formula & space group & case & method & remark & result & experiment \\
\hline
β-selenium tetrachloride & - & - & revPBE & it relaxed far from the starting structure & cell parameter a 20.425 Å; lattice parameter b 11.198 Å; c-axis length 20.422 Å; unit-cell angle β 119.90 ° & - \\
tetragonal AuCsCl3 perovskite & #139 & - & revTPSS & - & cell parameter a 7.492 Å; c-axis length 11.082 Å & a = 7.49, c = 10.87 Å (tetragonal perovskite superlattice) \\
InCo7 & #225 & under an applied pressure of 2.5 GPa & DFT-PBEsol & - & cell parameter a 7.133 Å; D_calc 9.652 g cm⁻³; avg. NN distance rNN 2.522 Å; d_min(In–first shell) 2.522 Å; maximum first-shell bond length around indium 2.522 Å; relative volume change -1.199 % & - \\
Pd9Ti2Ge & #123 & - & DFT-r2SCAN & - & cell parameter a 3.892 Å; c-axis length 11.70 Å & - \\
Zr2S & #194 & uniaxial strain ∥ [0001]: +1.5% & DFT-r2SCAN & - & cell parameter a 3.432 Å; c-axis length 12.10 Å; D_calc 5.772 g cm⁻³; avg. NN distance rNN 2.664 Å; d_min(Zr–first shell) 2.664 Å; maximum first-shell bond length around zirconium 2.664 Å & - \\
α-ThC2 & C2/c & - & DFT-PBEsol & - & cell parameter a 6.649 Å; lattice parameter b 4.220 Å; c-axis length 6.648 Å; unit-cell angle β 103.84 ° & a = 6.691, b = 4.231, c = 6.744 Å (monoclinic C2/c, powder, on the paper's own axes) \\
CoRu & #156 & Mn_Co (site 1 of 5), x_Mn = 20% & DFT-PBEsol & - & cell parameter a 2.614 Å; c-axis length 20.19 Å; average distance from the dopant site to its 12 nearest neighbors 2.528 Å; relative change in volume per atom -0.108 % & - \\
Al2GaBP4 & #156 & Si_B, on 1 of 4 sublattice sites & DFT-r2SCAN & - & cell parameter a 3.746 Å; c-axis length 12.31 Å; average distance from the dopant site to its 4 nearest neighbors 2.409 Å; relative change in volume per atom 2.508 % & - \\
HgPtS2 & #156 & - & DFT-PBEsol & - & cell parameter a 3.520 Å; D_calc 8.452 g cm⁻³; avg. NN distance rNN 2.598 Å & - \\
Nb2ZrCaO8 & #119 & - & DFT-HSE06 & - & cell parameter a 7.141 Å; c-axis length 6.486 Å; D_calc 4.469 g cm⁻³; avg. NN distance rNN 1.898 Å & - \\
Zr3AuC & Cmcm & - & DFT-r2SCAN & - & cell parameter a 3.396 Å; lattice parameter b 11.76 Å; c-axis length 9.095 Å & - \\
La2Y3ScO9 & P3m1 & - & DFT-HSE06 & - & cell parameter a 3.707 Å; c-axis length 17.64 Å; D_calc 5.802 g cm⁻³; avg. NN distance rNN 2.274 Å & - \\
Ge3Si4C3 & #8 & (100) in-plane biaxial strain of +0.5% & DFT-r2SCAN & - & cell parameter a 18.32 Å; lattice parameter b 3.367 Å; c-axis length 4.829 Å; D_calc 4.230 g cm⁻³; avg. NN distance rNN 2.016 Å; d_min(C–first shell) 1.897 Å & - \\
BiMnMg14 & #187 & Ca_Mg (next to 2 Bi and 10 Mg), on 1 of 42 sublattice sites & DFT-r2SCAN & - & cell parameter a 6.397 Å; c-axis length 10.29 Å; average distance from the dopant site to its 12 nearest neighbors 3.285 Å; relative change in volume per atom 1.317 % & - \\
PbIr2Y5 & #69 & Ti_Y (3-fold site), on 1 of 20 sublattice sites & DFT-PBEsol & - & cell parameter a 10.85 Å; lattice parameter b 10.87 Å; c-axis length 13.37 Å; average distance from the dopant site to its 3 nearest neighbors 2.559 Å; relative change in volume per atom -1.256 % & - \\
VClBr3 & #31 & under an applied pressure of 0.5 GPa & r2SCAN+D3(BJ) & - & cell parameter a 7.547 Å; lattice parameter b 6.474 Å; c-axis length 6.253 Å; D_calc 3.545 g cm⁻³; avg. NN distance rNN 2.221 Å; d_min(Cl–first shell) 2.136 Å & - \\
cubic indium oxide & - & - & DFT-r2SCAN & - & cell parameter a 10.18 Å & a = 10.117 Å (cubic bixbyite, single crystal, flux-grown) \\
Cs2NaBiCl6 & Fm-3m & - & vdW-DF-cx & - & cell parameter a 10.859 Å & a = 10.843 Å (298 K, diffraction) \\
A15 GaMo3 & - & - & LAK & - & cell parameter a 5.003 Å & a = 4.939 Å (65 K, diffraction) \\
UReB4 & Cmmm & - & DFT-r2SCAN & - & cell parameter a 7.281 Å; lattice parameter b 9.321 Å; c-axis length 3.598 Å & - \\
tetragonal WSi2 & I4/mmm & - & DFT-PBEsol & - & cell parameter a 3.203 Å; c-axis length 7.815 Å & a = 3.212, c = 7.835 Å (MoSi2 type) \\
Zr4O & #148 & - & DFT-r2SCAN & - & cell parameter a 5.653 Å; c-axis length 31.11 Å & - \\
PdNa2F6 & #164 & under an applied pressure of 5 GPa & DFT-r2SCAN & - & cell parameter a 5.375 Å; c-axis length 3.991 Å; D_calc 4.430 g cm⁻³; avg. NN distance rNN 2.022 Å; average distance from the Na site to its 12 nearest neighbors 2.583 Å & - \\
Mo3V8Ti & #156 & Mn_V (site 1 of 4), on 1 of 24 sublattice sites & DFT-r2SCAN & - & cell parameter a 4.979 Å; c-axis length 7.918 Å; average distance from the dopant site to its 6 nearest neighbors 2.409 Å; relative change in volume per atom -0.602 % & - \\